Calculated properties

In experiments on SnS (Pnma), the standard entropy is 77 J/(mol K) (298 K, marked uncertain). At the PET-MAD, harmonic, on a structure that the potential relaxed and DFT didn't level, SnS (P2_1/m) shows an upper-to-lower edge frequency ratio of the lowest phonon band gap (machine-learning potential, 1 if no gap) of 1.08, a ZPE (MLIP) of 26.3 meV atom⁻¹ and a S_vib (298 K, MLIP) of 79.8 J/(mol K).

At the PBEsol, quasi-harmonic to first order, at constant pressure, with the electrons' part, if any level, Pd6Er2B (Fm-3m) shows a molar heat capacity C_p at room temperature using the PBEsol functional of 215.1 J/(mol K).

When SrS (Fm-3m) is measured, the linear thermal expansion coefficient is 14 10⁻⁶/K (rock salt, 298 K), the heat capacity is 48.7 J/(mol K) (298 K) and the standard entropy is 16.3 cal/(mol K) (298.15 K, low-temperature calorimetry). According to GGA-PBE, rock-salt SrS (Fm-3m) has an average linear thermal expansion coefficient at room temperature of 14.59 ppm/K, a thermodynamic Grüneisen parameter γ_th at room temperature of 1.500, a C_p at room temperature of 48.40 J/(mol K) and a 298.15 K entropy of 69.76 J/(mol K).

In the lab, CdTe (F-43m) shows a linear thermal expansion coefficient of 5 10⁻⁶/K (300 K), a linear thermal expansion coefficient of 4.7 10⁻⁶/K (300 K, handbook value), a Grüneisen parameter of -0.85 (limit T to 0 K, from thermal data) and a heat capacity of 49.89 J/(mol K) (298.15 K). In the lab, CdTe (zincblende, F-43m) shows a linear thermal expansion coefficient of 4.9 10⁻⁶/K (average). According to GGA-PBEsol, wurtzite CdTe (P6_3mc) has a wavenumber of the lowest-lying optical phonon at the Brillouin zone centre (negative if imaginary) of 27.00 cm-1, an average linear thermal expansion coefficient at room temperature of 4.878 ppm/K, a linear thermal expansion coefficient perpendicular to the c axis at room temperature of 4.950 ppm/K, a linear thermal expansivity along c at room temperature of 4.735 ppm/K, a thermodynamic Grüneisen parameter γ_th at room temperature of 0.512 and a C_p at room temperature of 48.82 J/(mol K).

At the PET-MAD, harmonic (on a structure that the potential relaxed and DFT didn't) level, Mo2H3 (P-3m1) shows an upper-to-lower edge frequency ratio of the lowest phonon band gap (machine-learning potential, 1 if no gap) of 2.61, a ZPE (MLIP) of 136.3 meV atom⁻¹, a S_vib (298 K, MLIP) of 63.5 J/(mol K) and a MLIP harmonic C_V(298 K) of 59.0 J/(mol K).

According to PET-OMAD-S (machine-learned potential), Al2Li3 (R-3m) has a wavenumber of the lowest-lying optical phonon at the Brillouin zone centre (negative if imaginary) of 212.1 cm-1, an average linear thermal expansion coefficient at room temperature of 25.22 ppm/K, a linear thermal expansion coefficient perpendicular to the c axis at room temperature of 22.42 ppm/K, a linear thermal expansivity along c at room temperature of 30.83 ppm/K, a thermodynamic Grüneisen parameter γ_th at room temperature of 1.250 and a C_p at room temperature of 111.00 J/(mol K).

Measurements on K2S (Fm-3m) find a heat capacity of 18.193 cal/(mol K) (298 K). At the PET-OMAD-S (machine-learned potential) level, antifluorite K2S shows an average linear thermal expansion coefficient at room temperature of 31.83 ppm/K, a thermodynamic Grüneisen parameter γ_th at room temperature of 1.551, a C_p at room temperature of 75.63 J/(mol K) and a 298.15 K entropy of 118.98 J/(mol K).

According to a learned potential, harmonic, on a structure that the potential relaxed and DFT didn't, GaHgBa4 (P4/mmm) has an upper-to-lower edge frequency ratio of the lowest phonon band gap (machine-learning potential, 1 if no gap) of 1, a ZPE (MLIP) of 12.4 meV atom⁻¹ and a S_vib (298 K, MLIP) of 331.2 J/(mol K).

According to PBEsol, quasi-harmonic to first order, at constant pressure, with the electrons' part, if any, CuY2 (Pnma) has a molar heat capacity C_p at room temperature using the PBEsol functional of 75.3 J/(mol K).

In experiments on Si (Fd-3m), the standard entropy is 18.83 J/(mol K) (298.15 K). In experiments on Si (diamond, Fd-3m), the Grüneisen parameter is 0.44. In experiments on Si (fcc, Fd-3m), the heat capacity is 19.7 J/(mol K) (293 K). In experiments on Si (phase not stated), the linear thermal expansion coefficient is 2.6 10⁻⁶/K (silicon die, TMA) and the linear thermal expansion coefficient is 2.6 10⁻⁶/K (thermally oxidized Si substrate). At the GGA-PBEsol level, hexagonal diamond Si (P6_3/mmc) shows a wavenumber of the lowest-lying optical phonon at the Brillouin zone centre (negative if imaginary) of 94.34 cm-1, a linear thermal expansion coefficient perpendicular to the c axis at room temperature of 1.805 ppm/K, a linear thermal expansivity along c at room temperature of 2.205 ppm/K, a thermodynamic Grüneisen parameter γ_th at room temperature of 0.329, a C_p at room temperature of 20.01 J/(mol K) and a 298.15 K entropy of 19.86 J/(mol K).

According to GGA-PBEsol, TiNbH4 (P4/mmm) has an average linear thermal expansion coefficient at room temperature of 4.529 ppm/K, a thermodynamic Grüneisen parameter γ_th at room temperature of 1.088, a C_p at room temperature of 56.574 J/(mol K) and a 298.15 K entropy of 61.14 J/(mol K).

As measured, RbF (Fm-3m) has a linear thermal expansion coefficient of 34 10⁻⁶/K (NaCl structure, 298 K, dilatometer), a Grüneisen parameter of 1.43, a heat capacity of 12.6 cal/(mol K) (298 K) and a standard entropy of 73.7 J/(mol K) (298 K). According to GGA-PBEsol, rock-salt RbF has an average linear thermal expansion coefficient at room temperature of 34.67 ppm/K, a thermodynamic Grüneisen parameter γ_th at room temperature of 1.661, a C_p at room temperature of 50.62 J/(mol K) and a 298.15 K entropy of 80.84 J/(mol K).

According to PBEsol, harmonic, at constant volume, OsTaSb (F-43m) (element: Sb) has a constant-volume heat capacity at 298 K (PBEsol, harmonic approximation) of 71.1 J/(mol K).

According to GGA-PBEsol, CaBaS2 (P4/mmm) has an average linear thermal expansion coefficient at room temperature of 18.46 ppm/K, a thermodynamic Grüneisen parameter γ_th at room temperature of 2.022, a C_p at room temperature of 98.28 J/(mol K) and a 298.15 K entropy of 148.08 J/(mol K).

According to PET-OMAD-S (machine-learned potential), B2AlP2Sb (P3m1) has a 298.15 K entropy of 113.76 J/(mol K).

At the a learned potential, harmonic, at constant volume, on a structure that the potential relaxed and DFT didn't level, BaSr2GaS4Cl (I4/mcm) shows a MLIP harmonic C_V(298 K) of 208.8 J/(mol K).

When Zr (P63/mmc) is measured, the linear thermal expansion coefficient is 5.9 10⁻⁶/K (273 to 373 K). When Zr (hcp, P63/mmc) is measured, the standard entropy is 38.9 J/(mol K) (298 K). When Zr (hexagonal, P63/mmc) is measured, the heat capacity is 25.6 J/(mol K) (298 K). When Zr (phase not stated) is measured, the Grüneisen parameter is 0.96 (listed as bcc but hcp at room temperature). At the GGA-PBEsol level, Zr (Fm-3m) shows an average linear thermal expansion coefficient at room temperature of 7.405 ppm/K, a thermodynamic Grüneisen parameter γ_th at room temperature of 1.131, a C_p at room temperature of 25.47 J/(mol K) and a 298.15 K entropy of 43.21 J/(mol K).

At the self-consistent phonons (a learned potential corrected by r²SCAN, on DFT's structure as the potential relaxed it when warm) level, CuNaTe (P4/nmm) (temperature: 300) shows a vibrational entropy at room temperature from SCPH with an r2SCAN-corrected machine-learning potential of 129.6 J/(mol K), a lowest temperature of dynamical stability from SCPH with an r2SCAN-corrected MLIP of 110 K and an anharmonicity score at room temperature for classical nuclei from SCPH with an r²SCAN-corrected ML potential of 0.47.

At the PET-OMAD, anharmonic (SCPH), at 300 K (on a structure that the potential relaxed and DFT didn't) level, CuAgI2 (P-4m2) (temperature: 300) shows a volume at room temperature from SCPH with a machine-learned potential of 30.19 Å³ per atom and a vibrational entropy at room temperature from SCPH with a machine-learning potential of 198.4 J/(mol K).

Experiment gives Cu2S (chalcocite, P21/c) a heat capacity of 79.2 J/(mol K) (299 K). At the PBEsol, quasi-harmonic to first order, at constant pressure, with the electrons' part, if any level, tetragonal Cu2S shows a molar heat capacity C_p at room temperature using the PBEsol functional of 71.7 J/(mol K).

In experiments on Cu3SbS4 (I-42m), the standard entropy is 298 J/(mol K) (298 K, EMF). At the a learned potential, harmonic, on a structure that the potential relaxed and DFT didn't level, Cu3SbS4 (Pmn21) (element: Cu) shows an upper-to-lower edge frequency ratio of the lowest phonon band gap (machine-learning potential, 1 if no gap) of 1.52, a ZPE (MLIP) of 36.6 meV atom⁻¹, a S_vib (298 K, MLIP) of 259.2 J/(mol K), a copper phonon band centre from a machine-learned interatomic potential of 116 cm-1 and an rms displacement of Cu along one axis at 298 K from a machine-learned potential of 0.130 Å.

At the GGA-PBEsol level, scheelite-type ZrGeO4 shows a wavenumber of the lowest-lying optical phonon at the Brillouin zone centre (negative if imaginary) of 160.3 cm-1, an average linear thermal expansion coefficient at room temperature of 4.434 ppm/K, a thermodynamic Grüneisen parameter γ_th at room temperature of 1.021, a C_p at room temperature of 108.90 J/(mol K) and a 298.15 K entropy of 96.48 J/(mol K).

According to PBEsol, quasi-harmonic to first order, at constant pressure, perovskite YGaO3 (Pnma) has a molar heat capacity C_p at room temperature using the PBEsol functional of 100.5 J/(mol K).

At the self-consistent phonons (a learned potential corrected by PBEsol, on DFT's structure as the potential relaxed it when warm) level, MgNaAs (P4/nmm) (temperature: 300) shows a phonon free energy F_ph (300 K, SCPH, PBEsol-corrected machine-learning force field) of -23.8 meV atom⁻¹, a vibrational entropy at 300 K by SCPH in a potential corrected to PBEsol of 102.3 J/(mol K) and an onset temperature of dynamic stability by SCPH using a PBEsol-corrected machine-learning potential of 0.0 K.